crystal & space group & system & expt. & functional & result \\
\hline
ordered In$_{0.5}$Ga$_{0.5}$S & Cm, no. 8 & - & - & r²SCAN+rVV10 & density 4.31 g/cm³; energy above competing phases 62 meV/atom; cohesive energy 3.64 eV/atom \\
wurtzite HgS & P6$_3$mc, no. 186 & keeping the CdS lattice & - & DFT (PBEsol) & mean distance to the nearest neighbour 2.524 Å; mean distance from the Hg site to its 4 nearest neighbours 2.526 Å \\
KScSe$_2$ & R$\bar{3}$m, no. 166 & - & - & r²SCAN, of the electrons alone, at long wavelengths & birefringence 0.443; refractive index 2.412 \\
rutile SnO$_2$ & - & under biaxial strain of -1.5% in the (001) plane & unstrained SnO2 (P42/mnm): density = 6.95 g/cm³ (298 K); unstrained SnO2 (rutile type, P42/mnm): a = 4.72, c = 3.16 Å & DFT (PBEsol) & lattice constant a 4.699 Å; lattice constant c 3.250 Å; density 6.975 g/cm³; mean distance to the nearest neighbour 2.037 Å; shortest distance from Sn to its first shell of neighbours 2.037 Å; longest distance from Sn to its first shell of neighbours 2.072 Å \\
RbMnF$_4$ & P2$_1$/c, no. 14 & - & - & r2SCAN meta-GGA & density 3.90 g/cm³; energy above competing phases -7 meV/atom; cohesive energy 4.25 eV/atom \\
AlBP$_2$ & P3m1, no. 156 & - & - & PET-OMAD-S (machine-learned potential) & lowest optical phonon at the zone centre (negative if imaginary) 52.51 cm⁻¹ \\
InBN$_2$ & P$\bar{4}$m2, no. 115 & - & - & PBE+D3 & calculated band gap 0.74 eV \\
NaZnP & P6$_3$/mmc, no. 194 & - & - & HSE06 hybrid DFT & volume 20.3 Å³/atom \\
TcRuOs$_7$C & P3m1, no. 156 & - & - & r2SCAN meta-GGA & magnetic moment 0.00 μB/atom \\
YbUO$_4$ & P4/mbm, no. 127 & - & - & r2SCAN meta-GGA & density 10.52 g/cm³; energy above competing phases -30 meV/atom; cohesive energy 6.77 eV/atom; states at Fermi level 0.65 per eV per atom \\
SrGaGeH & P3m1, no. 156 & - & - & HSE06@PBE & calculated band gap 1.01 eV \\
ZrTiBi & I4/mmm, no. 139 & - & - & r2SCAN meta-GGA & formation energy -0.36 eV/atom \\
ordered W$_{0.5}$Mo$_{0.5}$S$_2$ & Cm, no. 8 & two-dimensional structure, layer count 2 & - & r²SCAN+D3(BJ) & cleavage energy 0.47 J/m2 \\
Ba$_3$Co(CN)$_3$ & P6$_3$/m, no. 176 & temperature: 300 & - & Boltzmann equation in PET-OMat, on a structure that the potential relaxed and DFT didn't & share of the lattice thermal conductivity that is tunnelling between modes at 300 K by the Boltzmann equation in a learned potential 6 %; share of the heat-carrying phonons' scattering that is by four-phonon collisions at 300 K by the Boltzmann equation in a learned potential 17 %; free path beyond which half of the heat is carried at 300 K by the Boltzmann equation in a learned potential 35.7 nm \\
ferroelectric KH$_2$PO$_4$ & - & - & KH2PO4 (tetragonal paraelectric, I-42d): band gap = 7.6 eV & HSE06 hybrid DFT & calculated least direct gap 7.56 eV \\
ilmenite-type MgGeO$_3$ & - & - & MgGeO3 (Pbca): static permittivity = 6.8 (polycrystal, microwave dielectric measurement) & DFT (PBEsol) & static dielectric constant 10.7 \\
α-GaF$_3$ & - & - & band gap = 9.8 eV & HSE06@PBE & calculated band gap 7.32 eV \\
Bi2GeTe3 & P4/mmm & - & - & r²SCAN+D4 & magnetic moment 0.00 μB/atom \\
RhPtNiAl$_3$ & P4mm, no. 99 & - & - & DFT (PBEsol) & lowest optical phonon at the zone centre (negative if imaginary) 82.13 cm⁻¹; resistivity from phonons at 300 K (in the basal plane) 13.38 μΩ cm; resistivity from phonons at 300 K (along c) 13.12 μΩ cm; electron-phonon coupling constant λ 0.449; electrons' mean free path at 300 K 15.58 nm \\
LiBH$_4$ & P2$_1$3, no. 198 & - & - & HSE06 hybrid DFT & calculated band gap 7.51 eV \\
Ta3NbC4 & I4/mmm & - & - & PET-OMAD-S (machine-learned potential) & bulk modulus 299 GPa \\
Ti$_2$CN & P4/mmm, no. 123 & superlattice period 1 + 1 & - & optB88-vdW & resistivity times mean free path, ρλ (along c) 9.058 10⁻¹⁶ Ω m² \\
CsBr$_2$F & P4/mmm, no. 123 & - & - & r²SCAN+rVV10, harmonic & lowest optical phonon at Γ (negative if imaginary) by r2SCAN -29 cm⁻¹; highest phonon at Γ without the LO shift by r2SCAN 278 cm⁻¹; lowest phonon among the waves that double the cell (negative if imaginary) by r2SCAN -31 cm⁻¹; most imaginary phonon (negative, or 0 if there is none) by r2SCAN -31 cm⁻¹; top of the phonon spectrum by r2SCAN 323 cm⁻¹ \\
ilmenite-type KSbO$_3$ & - & - & - & DFT (PBEsol) & shear modulus (Hill average) 34.17 GPa; Young's modulus (Hill average) 88.48 GPa; elastic constant C11 171.6 GPa; elastic constant C12 81.48 GPa; elastic constant C13 27.94 GPa \\
Al$_3$P$_2$As & P3m1, no. 156 & (11$\bar{2}$0) face, 9.8 Å thick film & - & r²SCAN+D3(BJ) & surface electron affinity 4.64 eV \\
LaMgGeSb & P4/nmm, no. 129 & - & - & r²SCAN+rVV10 & volume 25.6 Å³/atom \\
BN & F$\bar{4}$3m, no. 216 & under biaxial strain of +1% in the (001) plane & - & BLYP & hole mass (harmonic mean over directions) 0.538 m_e; energy relative to the unstrained cell 2.905 meV/atom; mean in-plane stress, positive in tension 8.327 GPa \\
La$_2$NiZnSe$_6$ & R$\bar{3}$, no. 148 & - & - & LAK & density of states at the Fermi level 0.464 states/eV per atom \\
CsTaF$_6$ & Fm$\bar{3}$m, no. 225 & - & - & DFT (PBE) & magnetic moment 0.00 μB/atom \\
TaNCl2 & Imm2 & - & - & r²SCAN+rVV10 & formation energy -1.08 eV/atom \\
BaPd$_2$Bi$_2$ & P4/nmm, no. 129 & - & - & r²SCAN+rVV10 & magnetic moment 0.00 μB/atom \\
LiBa$_2$Si$_3$ & P6/mmm, no. 191 & (10$\bar{1}$0) face & - & DFT (PBE) & work function 2.29 eV \\